Computed values

[PBEsol] ScGaAl2N4 (Cmmm), +2% biaxial strain in the (100) plane: energy relative to the unstrained cell = 12.33 meV/atom, mean in-plane stress, positive in tension = 10.43 GPa
[r2SCAN+rVV10] melt-quenched amorphous Zr–Pb–Ti–O (18.2 at.% Zr, 9.1 at.% Pb, 9.1 at.% Ti and 63.6 at.% O) (remark: a learned potential made the glass): density = 5.87 g/cm³
[r²SCAN] a-NiWSi (atomic ratio Ni:W:Si = 68:5:27) (remark: a learned potential made the glass): density = 8.437 g/cm³, mean coordination = 11.867, mean bond length = 2.487 Å, formation energy = -0.310 eV/atom
[LDA] Ba2Sr2Pt2AuZn (P-6m2), 2 + 2 superlattice (remark: doubtful: it includes the strain energy of another functional's geometry): energy of formation = -0.54 eV/atom
[r²SCAN] CuGaSnS₄ (I4̄, No. 82): hole mass (in the ab plane) = 1.1 m_e, hole mass (along c) = 1.6 m_e
[r²SCAN] La2Y3S4 (C2/m): mean Bader charge (La) = 1.15 e, mean Bader charge (Y) = 1.47 e, mean Bader charge (S) = -1.68 e
[r2SCAN + SOC] 2H-WS2 (P63/mmc) (remark: The undoped crystal's own electrons and holes change the coefficient by 10 μV/K or more up to 10¹⁸ per cm³ at 900 K, and the second set's often at heavier doping and lower temperature too. Those values hang on the gap, and on giving electrons and holes the same relaxation time. r2SCAN usually makes a gap too narrow. HSE06 gives these bands a gap of 1.51 eV): undoped carriers of each sign (600 K) = 2.2e+15 per cm³, undoped carriers of each sign (900 K) = 1.5e+17 per cm³
[r²SCAN] NdTaO₄ (neodymium tantalate) (P2/c, No. 13): rms displacement along one axis at 298 K (Nd) = 0.062 Å, rms displacement along one axis at 298 K (Ta) = 0.057 Å, rms displacement along one axis at 298 K (O) = 0.079 Å
[r2SCAN+rVV10] cubic GaSb (110)/cubic PbS (100) interface: work of separation = 0.48 J/m², shortest distance across = 2.40 Å
[r2SCAN+U] ZnCo3F8 (C222): shear modulus = 23.0 GPa, Young's modulus = 61.0 GPa, Poisson ratio = 0.33, density = 4.16 g/cm³, hydrostatic bulk modulus = 56.8 GPa, universal anisotropy index = 0.45
[r2SCAN+rVV10 with HSE06 band edges] Zr₃Sn₂Se₈ (C2/m, No. 12), V_Se, Wyckoff 4i, x = 0.38, y = 0, z = 0.56, growth conditions giving the defect its lowest formation energy (remark: further charges may be stable): formation energy with Fermi level at valence band top (charge +2) = 0.26 eV, formation energy with Fermi level at valence band top (charge +1) = 1.15 eV, formation energy with Fermi level at valence band top (charge 0) = 2.04 eV
[r2SCAN+D3(BJ)] CuSiO₃ (copper metasilicate) (Pmma, No. 51) (remark: not the ground state): volume = 11.2 Å³/atom; vs experiment: CuSiO3 (R-3): volume = 15.50 Å³/atom (diffraction)
[HSE06] Ba3AlF9 (Pnma), Si on Al's site: transition level above valence band (+1/-1) = 7.03 eV, transition level below conduction band (+1/-1) = 1.92 eV, transition level above valence band (-1/-3) = 7.32 eV, transition level below conduction band (-1/-3) = 1.62 eV
[r²SCAN] La₃NbO₄Se₂F₂ (Pnma, No. 62): shear modulus = 50.8 GPa, Young's modulus = 131 GPa, Poisson ratio = 0.29, density = 6.18 g/cm³, hydrostatic bulk modulus = 101 GPa, universal anisotropy index = 0.31
[r²SCAN] Al₂SiO₄F₂ (Pnma, No. 62): rms displacement along one axis at 298 K (Al) = 0.056 Å, rms displacement along one axis at 298 K (Si) = 0.050 Å, rms displacement along one axis at 298 K (O) = 0.062 Å, rms displacement along one axis at 298 K (F) = 0.077 Å
[r²SCAN] Ba4PtAg (P4/mmm): field gradient Vzz (Ba) = 1.74 ×10²¹ V/m², field gradient's asymmetry (Ba) = 0.72, quadrupole coupling size (Ba) = 9.94 MHz, highest NQR line (Ba) = 5.38 MHz, field gradient's asymmetry (Ag) = 0.00